Calculated properties

Within DFT-PBEsol, Cr5Si (Cmmm) is found to have a computed bandgap of 0.00 eV. Within DFT-HSE06, Rb2LaYS4 (P2/m) is found to have a computed bandgap of 3.31 eV. AgZn3InSe5 (P1) (on the lattice of AgZn3InS5) was studied in r2SCAN0 (remark: doubtful: a control may not isolate what it is meant to, or may not be quite as described), where its computed bandgap equals 3.20 eV. Within DFT-HSE06, KIrCl6 (F-43m) is found to have a computed bandgap of 0.68 eV. CuIn5S4Se4 (P-42m) was studied in DD-r2SCANH, where its computed bandgap equals 1.33 eV. Experimentally, CuIn5S4Se4 (phase not stated) has a band gap of 1.3 eV (film, spray-pyrolysed). Within DFT-HSE06, Pt3Si (C2/m) (-0.75% biaxial strain in the (001) plane) is found to have a computed bandgap of 0.00 eV. Within DFT-HSE06, Fr2AgAmBr6 (Fm-3m) is found to have a computed bandgap of 2.00 eV. A randomly mixed alloy of WSSe (P6_3/mmc) was studied in DFT-HSE06, where its computed bandgap equals 1.54 eV. In the lab, WSSe (P3m1) shows an optical gap of 1.9 eV (film, 1 layer, 0 K, photoluminescence). ScPt6Ag (P4/mmm) (+1.6% biaxial strain in the (001) plane) was studied in DFT-HSE06, where its computed bandgap equals 0.00 eV. Cd2HgSe3 (Cc) was studied in GW (G0W0 from r2SCAN), where its computed bandgap equals 0.71 eV. AgHf4Te8 (F-43m) was studied in r2SCAN+rVV10, where its computed bandgap equals 0.00 eV. monoclinic CrS was studied in HSE06+D3 (remark: D3 may have made this false), where its computed bandgap equals 1.60 eV. K3AgHf3S8 (R-3m) was studied in DFT-HSE06, where its computed bandgap equals 1.00 eV. MnRh6Al5 (Cmmm) was studied in DFT-r2SCAN, where its computed bandgap equals 0.00 eV. IrCuZnGa (I-4m2) was studied in DFT (LDA), where its computed bandgap equals 0.00 eV. Ti6NiP2 (P-62m) was studied in DFT-r2SCAN, where its computed bandgap equals 0.00 eV. Tl2HfI4Cl2 (C2/m) was studied in DFT-HSE06, where its computed bandgap equals 2.92 eV. Within DFT-HSE06, ScCoNiB2 (I-4m2) is found to have a computed bandgap of 0.00 eV. Within AM05, Ag5IO6 (R-3c) is found to have a computed bandgap of 0.13 eV. In the lab, Ag5IO6 (R-3c) shows a band gap of 1.4 eV (optical). Within r2SCAN+U, In2MoO5 (Cmcm) is found to have a computed bandgap of 1.68 eV. Within DFT-HSE06, Ni3PtO6 (P2_1/c) is found to have a computed bandgap of 0.00 eV. Within DFT-PBEsol, CaLaIrCo (Amm2) is found to have a computed bandgap of 0.00 eV. Ru5Rh (C2/m) (+1.2% biaxial strain in the (001) plane) was studied in DFT-HSE06, where its computed bandgap equals 0.00 eV. Within DFT-HSE06, ZnZrNb2O8 (P2) is found to have a computed bandgap of 4.85 eV. Within DFT-HSE06, LiBaCaCuO4 (Pmmm) (1 + 1 superlattice) (remark: doubtful: two programs disagree under PBEsol) is found to have a computed bandgap of 1.87 eV. Fr3Am2Cl8 (P-1) was studied in DFT-HSE06, where its computed bandgap equals 0.15 eV. Within r2SCAN+U, Li2MgMnBr6 (R3) is found to have a computed bandgap of 4.30 eV. AgNbO(SeO3)2 (Cmcm) was studied in DFT-HSE06, where its computed bandgap equals 2.88 eV. When it is measured, the band gap is 3.12 eV (powder, 295 K, diffuse reflectance). Within HISS, cubic antiperovskite Sr3SnO is found to have a computed bandgap of 0.35 eV. Within WC, TlCu2InCl6 (R-3) (at 1 GPa) is found to have a computed bandgap of 1.37 eV. NbV2C2 (R-3m) was studied in optB88-vdW, where its computed bandgap equals 0.00 eV. Ca2Rh4GaSn3 (P-4m2) was studied in DFT-r2SCAN, where its computed bandgap equals 0.00 eV.